DFT results

Task: estimate the r²SCAN result for Nb2PtZn3 (P63/mmc).
Answer: elastic shear modulus 89.6 GPa, modulus of elasticity 231 GPa, Poisson coefficient 0.29, ρ_calc 10.6 g/cm3, incompressibility K 183 GPa and universal anisotropic index 0.02

Q: What does r²SCAN+U give for Ba2VO4 (P21/c, monoclinic)?
A: The elastic shear modulus is 33 GPa and the modulus of elasticity is 85 GPa.

Q: What does r²SCAN+U give for Zn4FeAlO7 (P2/m, monoclinic)?
A: The elastic shear modulus is 23 GPa and the modulus of elasticity is 61 GPa.

Q: What does r²SCAN+U give for NiSeO4 (Cmcm)?
A: The elastic shear modulus is 49 GPa and the modulus of elasticity is 124 GPa.

Task: estimate the r²SCAN+U+rVV10 result for ZrVCl6 (P-31c, trigonal).
Answer: elastic shear modulus 11 GPa and modulus of elasticity 27 GPa

Task: estimate the r²SCAN+rVV10 result for NbFeSb half-Heusler.
Answer: elastic shear modulus 91 GPa and modulus of elasticity 235 GPa

Task: estimate the r²SCAN result for Ti6Al2Ge (P-62m, hexagonal).
Answer: elastic shear modulus 63.3 GPa, modulus of elasticity 162 GPa, Poisson coefficient 0.28, ρ_calc 4.55 g/cm3, incompressibility K 120 GPa and universal anisotropic index 0.65

Task: estimate the r²SCAN result for CaCo2Si2N (I4/mmm, tetragonal).
Answer: elastic shear modulus 64.1 GPa, modulus of elasticity 169 GPa, Poisson coefficient 0.32, ρ_calc 4.67 g/cm3, incompressibility K 151 GPa and universal anisotropic index 0.63

Q: What does r²SCAN give for SrCa2Ru2Al2B (P4/mmm, tetragonal)?
A: The elastic shear modulus is 38.5 GPa and the modulus of elasticity is 91.1 GPa.

Q: What does r²SCAN+rVV10 give for InSnF3 (Cm, monoclinic)?
A: The elastic shear modulus is 8 GPa and the modulus of elasticity is 19 GPa.

Q: What does r²SCAN give for LaRhGa3 (Cmcm, orthorhombic)?
A: The elastic shear modulus is 52 GPa and the modulus of elasticity is 133 GPa.

Q: What does r²SCAN give for Th2S3 (Pnma, orthorhombic)?
A: The elastic shear modulus is 48 GPa and the modulus of elasticity is 124 GPa.

In the lab, Ni2B (CuAl2 type, I4/mcm) shows a density of 7.9 g/cm³. In the lab, Ni2B (I4/mcm) shows a bulk modulus of 236.8 GPa (powder, high-pressure X-ray diffraction).
Q: What does r²SCAN give for Ni2B (C2/m)?
A: The elastic shear modulus is 100 GPa, the modulus of elasticity is 266 GPa, the Poisson coefficient is 0.33, the ρ_calc is 8.12 g/cm3, the incompressibility K is 255 GPa and the universal anisotropic index is 1.2.

Task: estimate the r²SCAN result for Y2W2O7 (R3m, rhombohedral).
Answer: elastic shear modulus 55 GPa and modulus of elasticity 151 GPa

Q: What does r²SCAN give for YSc2Zr (C2/m, monoclinic)?
A: The elastic shear modulus is 28.6 GPa, the modulus of elasticity is 72.7 GPa, the Poisson coefficient is 0.27, the ρ_calc is 4.21 g/cm3, the incompressibility K is 52.3 GPa and the universal anisotropic index is 0.46.

Q: What does r²SCAN+rVV10 give for ZnIn3As3Te (R3m, rhombohedral)?
A: The elastic shear modulus is 27 GPa and the modulus of elasticity is 69 GPa.

Q: What does r²SCAN give for monoclinic wolframite ScNbO4?
A: The elastic shear modulus is 69.0 GPa, the modulus of elasticity is 184 GPa, the Poisson coefficient is 0.33, the ρ_calc is 4.80 g/cm3, the incompressibility K is 177 GPa and the universal anisotropic index is 0.82.

Task: estimate the r²SCAN+rVV10 result for C12H28N6NiS2 (P-1, triclinic).
Answer: elastic shear modulus 5.6 GPa, modulus of elasticity 14.5 GPa, Poisson coefficient 0.30, ρ_calc 1.51 g/cm3, incompressibility K 11.4 GPa and universal anisotropic index 1.8

Q: What does r²SCAN give for Ti5Fe7Sb4 (P-43m, cubic)?
A: The elastic shear modulus is 74 GPa and the modulus of elasticity is 188 GPa.

Task: estimate the r²SCAN result for TiRhSi (P-62m, hexagonal).
Answer: elastic shear modulus 98.8 GPa, modulus of elasticity 255 GPa, Poisson coefficient 0.29, ρ_calc 6.92 g/cm3, incompressibility K 205 GPa and universal anisotropic index 0.11

Task: estimate the r²SCAN result for TiNbB4 (P6/mmm, hexagonal).
Answer: elastic shear modulus 249 GPa, modulus of elasticity 575 GPa, Poisson coefficient 0.16, ρ_calc 5.75 g/cm3, incompressibility K 276 GPa and universal anisotropic index 0.17

In experiments on Sn2SiS4 (P21/c), the density is 3.869 g/cm³ (monoclinic, X-ray density).
Task: estimate the r²SCAN+rVV10 result for Sn2SiS4 (P21/c, monoclinic).
Answer: elastic shear modulus 11.2 GPa, modulus of elasticity 27.7 GPa, Poisson coefficient 0.23, ρ_calc 3.71 g/cm3, incompressibility K 16.7 GPa and universal anisotropic index 1.0

Task: estimate the r²SCAN result for BaBe2N2 (I4/mcm, tetragonal).
Answer: elastic shear modulus 64 GPa and modulus of elasticity 159 GPa

Q: What does r²SCAN+rVV10 give for C13H8AgF3N4O3S2 (P-1, triclinic)?
A: The elastic shear modulus is 9.0 GPa, the modulus of elasticity is 24.1 GPa, the Poisson coefficient is 0.33, the ρ_calc is 2.20 g/cm3, the incompressibility K is 15.5 GPa and the universal anisotropic index is 23.

Task: estimate the r²SCAN result for K3GeTe3 (C2/m, monoclinic).
Answer: elastic shear modulus 9 GPa and modulus of elasticity 23 GPa

Task: estimate the r²SCAN+U result for GaV3O6F2 (Pmm2, orthorhombic).
Answer: elastic shear modulus 93 GPa and modulus of elasticity 237 GPa

Q: What does r²SCAN give for Sr3LaSi8 (P-4m2)?
A: The elastic shear modulus is 45.5 GPa, the modulus of elasticity is 110 GPa, the Poisson coefficient is 0.21, the ρ_calc is 3.84 g/cm3, the incompressibility K is 63.0 GPa and the universal anisotropic index is 0.30.

Q: What does r²SCAN give for FeCoRhGa (F-43m, cubic)?
A: The elastic shear modulus is 86.0 GPa, the modulus of elasticity is 226 GPa, the Poisson coefficient is 0.32, the ρ_calc is 9.47 g/cm3, the incompressibility K is 205 GPa and the universal anisotropic index is 1.2.

Task: estimate the r²SCAN result for CaAgIn6 (P4/mmm, tetragonal).
Answer: elastic shear modulus 6.2 GPa, modulus of elasticity 17.6 GPa, Poisson coefficient 0.43, ρ_calc 6.54 g/cm3, incompressibility K 38.4 GPa and universal anisotropic index 9.0

Q: What does r²SCAN+rVV10 give for HfGeTe4 (Cmc21, orthorhombic)?
A: The elastic shear modulus is 21 GPa and the modulus of elasticity is 50 GPa.

Task: estimate the r²SCAN result for Ti5CuGa3 (P63/mcm, hexagonal).
Answer: elastic shear modulus 77 GPa and modulus of elasticity 191 GPa

Task: estimate the r²SCAN+U result for YBiCr2O8 (F222).
Answer: elastic shear modulus 42.5 GPa, modulus of elasticity 115 GPa, Poisson coefficient 0.35, ρ_calc 5.37 g/cm3, incompressibility K 123 GPa and universal anisotropic index 3.2